{"formula": "rubidium magnesium gold telluride RbMgAuTe2", "sg": "I-4m2, tetragonal", "xc": "DFT-PBEsol", "remark": "doubtful: the cell is unstable against strain in DFT", "elastic constant C11 [GPa]": 60.12, "elastic constant C12 [GPa]": 9.93, "elastic constant C13 [GPa]": 14.77, "elastic constant C33 [GPa]": 37.20, "elastic constant C44 [GPa]": -21.69}
{"formula": "Au3CuIn", "sg": "P3m1", "xc": "PET-OMat-S (machine-learned potential)", "elastic constant C11 [GPa]": 92.53, "elastic constant C12 [GPa]": 120.2, "elastic constant C13 [GPa]": 74.74, "elastic constant C33 [GPa]": 130.5, "elastic constant C44 [GPa]": -6.40}
{"formula": "calcium zinc germanide CaZnGe2", "sg": "R-3m, rhombohedral", "xc": "PET-OMAD-S (machine-learned potential)", "remark": "doubtful: the cell is unstable against strain in DFT", "elastic constant C11 [GPa]": 62.15, "elastic constant C12 [GPa]": 58.79, "elastic constant C13 [GPa]": 23.91, "elastic constant C33 [GPa]": 89.80, "elastic constant C44 [GPa]": -14.07}
{"formula": "intermetallic AuIn2SnBi", "sg": "P3m1, trigonal", "xc": "SevenNet-l3i5 (machine-learned potential)", "elastic constant C11 [GPa]": 50.84, "elastic constant C12 [GPa]": 43.43, "elastic constant C13 [GPa]": 44.49, "elastic constant C33 [GPa]": 59.85, "elastic constant C44 [GPa]": 0.39}
{"formula": "germanium ditelluride", "sg": "I-42d, tetragonal", "xc": "PET-MAD-S 1.6 (machine-learned potential)", "remark": "doubtful: it relaxed to a cell whose proportions differ from the given one's by over 8%", "elastic constant C11 [GPa]": 24.64, "elastic constant C12 [GPa]": 0.40, "elastic constant C13 [GPa]": 21.43, "elastic constant C33 [GPa]": 22.26, "elastic constant C44 [GPa]": 11.01}
{"formula": "rock-salt CrN", "sg": "Fm-3m", "xc": "DFT-PBEsol", "remark": "in the listed cell's axes, as a mean over any domains of the calculated Pmmn structure", "elastic constant C11 [GPa]": 596, "elastic constant C12 [GPa]": 121, "elastic constant C13 [GPa]": 121, "elastic constant C33 [GPa]": 596, "elastic constant C44 [GPa]": 116, "elastic constant C66 [GPa]": 116, "lab value": "CrN (Fm-3m): C11 540 GPa (film, X-ray diffraction strain analysis of a polycrystalline coating)"}
{"formula": "Ba2CdS3", "sg": "P-3m1", "xc": "SevenNet-0 (machine-learned potential)", "elastic constant C11 [GPa]": 51.26, "elastic constant C12 [GPa]": 57.57, "elastic constant C13 [GPa]": 33.82, "elastic constant C33 [GPa]": 65.46, "elastic constant C44 [GPa]": 15.02}
{"formula": "intermetallic Ca2NiAu3Ga4", "sg": "P-4m2, tetragonal", "xc": "MACE-MPA-0 (machine-learned potential)", "elastic constant C11 [GPa]": 82.06, "elastic constant C12 [GPa]": 41.64, "elastic constant C13 [GPa]": 66.03, "elastic constant C33 [GPa]": 91.28, "elastic constant C44 [GPa]": -49.86}
{"formula": "BaPt2Li4", "sg": "I4/mmm", "xc": "DFT-PBEsol", "remark": "doubtful: the cell is unstable against strain in DFT", "elastic constant C11 [GPa]": 38.53, "elastic constant C12 [GPa]": 70.18, "elastic constant C13 [GPa]": 33.06, "elastic constant C33 [GPa]": 140.9, "elastic constant C44 [GPa]": 9.78}